{"compound": "Zn(IO3)Cl", "space_group": "R3", "method": "r²SCAN+rVV10", "cell volume per atom [Å³ per atom]": 21.9}
{"compound": "(NF4)(HF2)", "space_group": "I-4m2", "method": "DFT-r2SCAN", "cell volume per atom [Å³ per atom]": 12.9}
{"compound": "In3GaP4", "space_group": "P-43m", "system": "-1.2% [110] uniaxial strain", "method": "PET-OMat-S (machine-learned potential)", "cell volume per atom [Å³ per atom]": 24.8}
{"compound": "Zr2AlN", "space_group": "P63/mmc", "method": "DFT-r2SCAN", "cell volume per atom [Å³ per atom]": 16.4}
{"compound": "BaCaHg", "space_group": "I4mm", "method": "DFT-r2SCAN", "cell volume per atom [Å³ per atom]": 37.9}
{"compound": "sphalerite ZnTe", "system": "P = 4.5 GPa", "observed": "ZnTe (F-43m) at ambient pressure: volume = 28.22 Å³/atom (diffraction)", "method": "DFT-PBEsol", "cell volume per atom [Å³ per atom]": 25.9}
{"compound": "Sb2TeI", "space_group": "R-3m", "method": "r²SCAN+rVV10", "cell volume per atom [Å³ per atom]": 35.2}
{"compound": "Ti3HfCN3", "space_group": "P4mm", "method": "DFT-PBEsol", "cell volume per atom [Å³ per atom]": 10.1}